Calculations on SbCuS$_{2}$ (P3m1) with PBE yield a formation energy of -0.20 eV/atom. Experiment gives SbCuS2 (Pnma) a formation enthalpy of -126.9 kJ/mol (powder, 298 K, EMF with a Cu+ solid electrolyte).
With HSE06@PBE, we obtain for CsAu (Pm$\bar{3}$m) (+2.4% biaxial strain in the (110) plane) a calculated smallest direct gap of 1.532 eV.
Calculations on Cd$_{2}$GeS$_{4}$ (I$\bar{4}$2m) with HSE06+D3 yield a calculated least direct gap of 3.32 eV, a density of 4.19 g/cm³ and an energy above competing phases of 8 meV/atom.
Calculations on Tl$_{2}$HgGeS$_{4}$ (I$\bar{4}$2m) with r2SCAN+rVV10 yield a volume of 24.6 Å³/atom.